| formula | space group | system | method | volume [Å³ per atom] | expt. |
|---|---|---|---|---|---|
| Al4As2Se3 | Cm | - | r2SCAN+rVV10 | 23.9 | - |
| TiMnSe8 | P422 | - | LDA | 20.2 | - |
| PtGaAl | F-43m | - | r2SCAN | 17.2 | - |
| Na2PbZnF6 | Fm-3m | - | PBEsol | 16.6 | - |
| Fr2PdBr6 | Fm-3m | - | r2SCAN+rVV10 | 34.1 | - |
| Na2Ti2As2O | I4/mmm | - | r2SCAN | 18.0 | - |
| TaWMo2C4 | P3m1 | - | r2SCAN | 10.6 | - |
| InAl2N3 | P-3m1 | at a pressure of 3 GPa | r2SCAN | 9.6 | - |
| Pb3Sc2Cr2As2O5 | I4/mmm | - | SevenNet-l3i5 (machine-learned potential) | 16.7 | - |
| NiB | Cmcm | - | optB88-vdW | 8.1 | volume 8.02 Å³/atom (diffraction) |
| CoGe2 | Fm-3m | - | r2SCAN | 14.6 | - |
| Ba2Ti3MnAs4O2 | Fmmm | - | PET-OMat-S (machine-learned potential) | 20.4 | - |
| Ti3O5(OH)2 | C2/m | - | LDA | 10.9 | volume 11.31 Å³/atom (300 K, diffraction) |
| HgCd4Se5 | R3m | - | r2SCAN+rVV10 | 28.5 | - |
| SrCuTeF | P4/nmm | - | PET-OMAD-S (machine-learned potential) | 20.0 | - |
| Ru2VGe | P4/mmm | - | r2SCAN | 13.4 | - |